Computed values

Fe2GaMn (#139) by r²SCAN -> μ_0M_s 2.00 T, spin polarization at E_F -66 %
BiSiSe3 (R-3), temperature: 600, bands: hse06, carriers: electrons, doping: 19 by AMSET without the carriers' screening of phonons (r2SCAN's bands fitted to HSE06's, with spin-orbit coupling) -> AMSET-predicted Seebeck coefficient α at 600 K for 10¹⁹ cm⁻³ electron doping -219 uV/K, AMSET-calculated power factor (PF) at 600 K, maximised over electron concentration 3.2 μW/(cm K²), (S²σ)_max along the best-performing axis (n-type, T = 600 K, AMSET) 4.6 μW/(cm K²), n-type power factor anisotropy at 600 K (AMSET, best-axis peak over worst-axis value at the same doping) 11.5, maximum figure of merit zT under electron doping at 600 K using an assumed lattice thermal conductivity 0.17
TiP-type AsHf by r2SCAN+SOC (remark: The undoped crystal's own electrons and holes change the coefficient by 10 μV/K or more up to 10²¹ per cm³ at 300 K, up to 10²¹ at 600 K and up to 10²¹ at 900 K, and the second set's often at heavier doping and lower temperature too. Those values, of which some even have their sign reversed, hang on the overlap, and on giving electrons and holes the same relaxation time. r2SCAN can close a real gap. HSE06 gives these bands no gap) -> undoped a-axis Seebeck coefficient at 300 K -14 uV/K, undoped a-axis Seebeck coefficient at 600 K -18 uV/K, undoped a-axis Seebeck coefficient at 900 K -17 uV/K, undoped c-axis Seebeck coefficient at 300 K -35 uV/K, undoped c-axis Seebeck coefficient at 600 K -54 uV/K, undoped c-axis Seebeck coefficient at 900 K -63 uV/K
TiN (P63/mmc), started as P63/mmc by SCAN -> volume per atom 11 Å3/atom [measured: TiN (Fm-3m): volume = 9.49 Å³/atom (diffraction)]
Cl11Hg5Tl (#12), n-type carriers by HSE06+SOC -> absolute Seebeck coefficient S(T = 900 K) at doping level N = 1e+18 cm⁻³ -589 uV/K, absolute Seebeck coefficient S(T = 900 K) at doping level N = 1e+19 cm⁻³ -392 uV/K, absolute Seebeck coefficient S(T = 900 K) at doping level N = 1e+20 cm⁻³ -202 uV/K
ordered SnSe0.5S0.5 (#26) by r2SCAN+rVV10 -> volume per atom 26 Å3/atom
Sr2NiH5 (I4mm) by HSE -> calculated energy gap 0.9 eV
BaCuSe2TeY (#63) by HSE -> calculated energy gap 1.4 eV
C14H16F2O2 (#2) by r2SCAN+rVV10 -> energy above hull (E_hull) 203 meV per atom, E_coh 4.79 eV atom⁻¹, mass density 1.44 g/cm^3
Ca5Cu2Ir2O12 (P1) by r²SCAN -> magnetic moment per atom 0.0 μ_B/atom
F5HRu (#15) by r2SCAN+rVV10 -> electron effective mass along an axis tilted 20 degrees from [101] 29 m_e
AcGe3V (#194) by r²SCAN -> modulus of the V atomic spin moment with SO coupling 1.77 μ_B
NaO8Sb5 (#2) by r²SCAN -> principal EFG component V_zz at the Na site 0.86 ×10²¹ V/m², quadrupole asymmetry parameter for sodium 0.56, size of the Na NMR quadrupolar coupling C_Q 2.16 MHz, frequency of the uppermost Na NQR line 1.13 MHz
As3La4 (#220) by r2SCAN+rVV10 -> magnetic moment per atom 0.0 μ_B/atom
β-SiZr (#63), dilute B-for-Si substitution by r²SCAN -> solution enthalpy at the solid solubility limit 0.80 eV, solute relaxation volume -8.2 Å³ per solute atom
C4H12Cl2CoN20 (P4nc) by GGA-PBEsol (remark: without LO-TO splitting) -> highest Γ-point phonon frequency 3439 cm-1